When zinc blende beryllium selenide (+1.5% uniaxial strain along [111]) is calculated with PET-OMAD-S+D3(BJ) (machine-learned potential), the volume is 17 Å³/atom.
We ran r2SCAN on WCoSn in F$\bar{4}$3m and found that its volume is 17 Å³/atom.
We ran r2SCAN on Li$_{17}$PO$_{7}$ in I4mm and found that its volume is 9 Å³/atom.
We ran rev-vdW-DF2 on NbSeI in F-43m and found that its volume is 26 Å³/atom. As measured, it has a volume of 25.95 Å³/atom (diffraction).
When YAuGe in P6$_{3}$mc is calculated with PET-OMat-S (machine-learned potential), the volume is 21 Å³/atom. When it is measured, the volume is 20.52 Å³/atom (diffraction).
When Ag$_{6}$InSn in P4/mmm (-1.5% biaxial strain in the (001) plane) is calculated with MACE-MPA-0 (machine-learned potential), the volume is 19 Å³/atom.
We ran r2SCAN on HfBe$_{2}$Ge$_{2}$ in P$\bar{3}$m1 and found that its volume is 15 Å³/atom.
When Mg$_{8}$PbGe$_{3}$ in Pm$\bar{3}$m is calculated with PET-OMAD-S (machine-learned potential), the volume is 23 Å³/atom.
We ran PET-OMAD-S (machine-learned potential) on AlB2-type tantalum diboride in P6/mmm and found that its volume is 9 Å³/atom. When it is measured, the volume is 8.98 Å³/atom (diffraction).
When ZrTiC in R3m is calculated with r2SCAN, the volume is 15 Å³/atom.
When Nd$_{3}$CoNi$_{2}$Ga$_{3}$ in P$\bar{6}$ is calculated with PBE, the volume is 19 Å³/atom.
We ran PET-MAD-S 1.6 (machine-learned potential) on MgZn3S4 in I-42m and found that its volume is 20 Å³/atom.
We ran r2SCAN on W$_{2}$CoNi in Pmmm and found that its volume is 13 Å³/atom.
We ran r²SCAN+rVV10 on Hg$_{3}$Te$_{2}$S in C2 and found that its volume is 29 Å³/atom.
We ran PET-MAD-S 1.6+D3(BJ) (machine-learned potential) on B3 zinc monoxide (-2% biaxial strain in the (111) plane) and found that its volume is 11 Å³/atom. In the lab, unstrained ZnO (P63mc) shows a volume of 11.90 Å³/atom (293 K, diffraction).
When AlWO$_{4}$ in C2/m is calculated with r2SCAN, the volume is 10 Å³/atom. When it is measured, the volume is 9.78 Å³/atom (diffraction).
When Ca2CuBe2As3 in P3m1 is calculated with r²SCAN+rVV10, the volume is 19 Å³/atom.
We ran PBE on Nb$_{2}$SnB$_{2}$ in P$\bar{6}$m2 and found that its volume is 14 Å³/atom.
We ran PBE on ordered Sn$_{0.5}$Si$_{0.5}$O$_{2}$ in P2$_{1}$ and found that its volume is 18 Å³/atom.
When GdBiHfO$_{2}$ in I4mm is calculated with r2SCAN, the volume is 18 Å³/atom.
When calcium thiocyanate in C2/m is calculated with r²SCAN+rVV10, the volume is 19 Å³/atom. In the lab, Ca(SCN)2 (C2/c) shows a volume of 17.37 Å³/atom (diffraction).
We ran LAK on vacancy-ordered double perovskite caesium zirconium chloride and found that its volume is 31 Å³/atom. Experiment gives Cs2ZrCl6 (Fm-3m) a volume of 31.31 Å³/atom (diffraction).
When BaAlGeH in P3m1 (at 4 GPa) is calculated with PET-MAD-S 1.6 (machine-learned potential), the volume is 20 Å³/atom. In experiments on BaAlGeH (P3m1) at ambient pressure, the volume is 21.32 Å³/atom (300 K, diffraction).
We ran r2SCAN on Li$_{3}$MnCuAs$_{2}$ in Pnma and found that its volume is 16 Å³/atom.
We ran PBEsol on Be2Br3F in P-31m and found that its volume is 24 Å³/atom.
We ran TPSS on zinc blende ZnS (-3% biaxial strain in the (001) plane) and found that its volume is 19 Å³/atom. When unstrained ZnS (F-43m) is measured, the volume is 20.51 Å³/atom (diffraction).
When CsCl-type TiRu is calculated with r2SCAN, the volume is 14 Å³/atom. As measured, it has a volume of 14.47 Å³/atom (diffraction).
We ran r2SCAN on Sr$_{2}$Mn$_{2}$OSe$_{2}$F$_{2}$ in I4/mmm and found that its volume is 18 Å³/atom.
When strontium lutetium oxide in Pnma is calculated with HSE06, the volume is 14 Å³/atom.
When (C$_{2}$H$_{8}$N)$_{2}$(Br$_{2}$)Br$_{2}$ in C2/m is calculated with r²SCAN+D4, the volume is 13 Å³/atom.
When fluorite-type PtSn2 in Fm-3m is calculated with PET-OMAD-S (machine-learned potential), the volume is 22 Å³/atom. In experiments on it, the volume is 22.25 Å³/atom (diffraction).
We ran PBEsol on zinc blende aluminum monophosphide (+0.5% biaxial strain in the (001) plane) and found that its volume is 21 Å³/atom.